Computed values

We ran BEEF-vdW on mercury chromium sulfide in Fd-3m and found that its lattice constant a is 10.415 angstrom. Experiment gives it a = 10.256 Å (normal cubic spinel, 300 K, powder XRD). We ran HSE06 on Cu4InGaAl2S8 in Amm2 and found that its lattice constant a is 7.544 angstrom, its lattice parameter b is 7.539 angstrom, its c is 10.87 angstrom, its density ρ is 4.024 g cm⁻³ and its ⟨d_NN⟩ is 2.295 angstrom. When GaAl3N2As2 in Cm is calculated with r2SCAN, the lattice constant a is 12.95 angstrom, the lattice parameter b is 3.556 angstrom, the c is 6.137 angstrom, the density ρ is 4.344 g cm⁻³, the ⟨d_NN⟩ is 2.076 angstrom and the angle between the a and c axes of the conventional cell is 117.3 °. We ran r2SCAN on Ti3Pt2NiSi3 in P3m1 and found that its lattice constant a is 4.079 angstrom, its c is 10.00 angstrom, its density ρ is 7.798 g cm⁻³ and its ⟨d_NN⟩ is 2.459 angstrom.